Simulation summary

* orthorhombic Mg2Cd2SeTe3 (Amm2): PET-OMat-S (machine-learned potential) (remark: without LO-TO splitting) highest optical phonon frequency at Γ 263 cm⁻¹
* trigonal Sr5Nb4O15 (P-3c1): r2SCAN static dielectric constant κ 64.5; vs measured: static permittivity = 45.2 (powder, microwave dielectric resonator)
* trigonal NbTiMoS6 (P3m1), biaxially strained by -2% in the (0001) plane: MS-PBEl (remark: doubtful: the average over energy may be far from the value at the Fermi level itself, and can even change the other way) mean density of states in a window of roughly ±0.2 eV centred on EF 0.362 states/eV per atom
* SrMgGe (Pnma): r²SCAN + spin-orbit coupling valence-band spin-splitting energy 0.00 meV, VB spin-splitting coefficient α 0.00 eV Å, magnitude of the conduction-band spin splitting 0.00 meV, spin-splitting strength α in the conduction band 0.00 eV Å
* triclinic DyPSeS3 (P-1): r²SCAN+rVV10 V/N 24.5 Å³ per atom
* rhombohedral Lu2O3 (R-3c), temperature: 300, mass of: Lu, mass: 45.0: Boltzmann equation in r²SCAN, with Lu's mass set to 45 coherence fraction κC/(κP + κC) at 300 K from r2SCAN BTE calculations with one element's mass modified 2.62 %, 4-phonon to total scattering rate ratio τ_4ph⁻¹/τ_tot⁻¹ for heat-carrying modes with one element's mass rescaled (phonon BTE, r2SCAN, 300 K) 3.4 %, phonon MFP at 50% κL accumulation at 300 K from the r2SCAN BTE with the atomic mass of one element modified 63.4 nm, r2SCAN phonon thermal conductivity in the a direction at 300 K from Boltzmann transport theory with one element's mass artificially altered 17.50 W m-1 K-1, b-axis lattice thermal conductivity at 300 K (BTE, r2SCAN) with the atomic mass of one element changed 17.50 W m-1 K-1, lattice thermal conductivity along the c axis at 300 K (BTE, r2SCAN, one element's mass modified) 16.06 W m-1 K-1
* tetragonal BeAg2SnS4 (I-4), (100) facet, 8.4 Å slab: HSE06 calculated energy band gap 2.35 eV
* trigonal BaSn2Te3 (P-3m1): r²SCAN+rVV10 electron effective mass 0.27 m₀